First-principles data

Formula & Space group & Case & experimental value & Functional & Remark & Result \\
\hline
Ra2CrNbO6 & Fm-3m & - & - & r2SCAN+U & - & electric field gradient V$_{zz}$ at Ra -0.029 ×10²¹ V/m²; asymmetry parameter of the electric field gradient at Ra 0.00; electric field gradient V$_{zz}$ at Cr 0.033 ×10²¹ V/m²; asymmetry parameter of the electric field gradient at Cr 0.00; Cr quadrupolar coupling constant C$_Q$ (absolute value) 0.118 MHz; highest-frequency Cr NQR line 0.059 MHz \\
Al$_2$Ti$_6$P & P-62m & - & - & PET-OMat-S (machine-learned potential) & - & bulk elastic modulus 120 GPa \\
InAu$_4$CuMg$_2$ & R-3m & - & - & DFT-r2SCAN & - & σ$_{abs}$/V for a small spherical nanoparticle in water at λ = 400–700 nm 13 μm²/μm³; σ$_{abs}$/V for a small spherical nanoparticle in water at λ = 700–1350 nm 2.8 μm²/μm³ \\
Au$_3$AgBa$_3$ & Imm2 & - & - & DFT-r2SCAN & - & imaginary part of the dielectric constant due to interband transitions at 0.5 eV 29; imaginary part of the dielectric constant due to interband transitions at 0.75 eV 19; imaginary part of the dielectric constant due to interband transitions at 1 eV 17; imaginary part of the dielectric constant due to interband transitions at 1.25 eV 24; imaginary part of the dielectric constant due to interband transitions at 1.5 eV 20; imaginary part of the dielectric constant due to interband transitions at 2 eV 11 \\
stannite copper magnesium tin selenide & - & - & - & r2SCAN+SOC & - & depth of the split-off band below the valence-band maximum 0.11 eV; VB spin splitting 0.00 meV; VB spin-splitting coefficient α 0.27 eV Å; spin-orbit-induced spin splitting in the conduction band 0.00 meV; conduction-band spin-splitting coefficient α 0.37 eV Å \\
interface between epitaxial HfO$_2$ and Si (100), with 6 added O atoms & - & - & - & r2SCAN with dielectric-dependent hybrid r2SCAN band edges & this method failed its lab check & VBO (semiconductor − the insulator) 5.09 eV; internal photoemission threshold 1.27 eV \\
CaY & R-3m & - & - & DFT-r2SCAN & - & enthalpy of formation 0.0 eV per atom \\
ordered HgSe$_{0.5}$S$_{0.5}$ (001) surface & P-4m2 & - & - & DFT-r2SCAN & - & surface energy per unit area 0.2 J m⁻² \\
La3Ni4Cu2 & C2/m & - & - & DFT-r2SCAN & - & ρ × λ (worst axis) 23.6 ×10⁻¹⁶ Ω m² \\
Cu$_3$NiMg$_2$ (10-11) surface & R-3m & outermost layer half a plane of Mg, subsurface Cu and, on the other side, outermost layer half a plane of Mg, subsurface NiCu$_2$ & - & DFT-r2SCAN & - & average surface energy 1.53 J m⁻²; mean direction-averaged surface stress (tensile positive) 0.9 N/m \\
gadolinium aluminate & R-3c & - & GdAlO3 (Pnma): Néel temperature 3.95 K, Curie-Weiss temperature -4.8 K & DFT-r2SCAN & - & critical temperature for antiferromagnetic order 7.6 K; magnetic transition temperature (MFA) 10 K; Weiss temperature -7.7 K; magnon bandwidth 0.80 meV; fastest spin-wave speed 0.26 km s⁻¹; slowest spin-wave velocity v$_{sw}$ 0.20 km s⁻¹ \\
MgCN2 & P63/mmc & - & - & DFT-r2SCAN & - & m$_e$* 0.75 m₀ \\
RhGe on a 3C-SiC (110) substrate & - & - & - & r2SCAN with HSE06 band edges & this method failed its lab check & E$_c$ − E$_F$ at the interface 0.80 eV; E$_F$ − E$_v$ at the interface 1.42 eV \\
C$_{12}$H$_{10}$F$_3$N$_3$O & P-1 & - & - & r2SCAN+rVV10 & - & pressure coefficient of the band gap dE_g/dP -86.4 meV/GPa; computed V(dE_g/dV) 1.02 eV; computed rate of change of the minimum vertical gap with the natural logarithm of volume 1.17 eV; K 11.8 GPa \\
Zn$_2$Ir$_2$W & Cmmm & - & - & DFT-r2SCAN & - & average Bader volume of W 12.5 Å^3; average Bader volume of Ir 17.4 Å^3; average Bader volume of Zn 13.6 Å^3 \\
C12H14CaN2O8 & C2/m & - & - & DFT-HSE06 & - & computed single-layer band gap 4.20 eV \\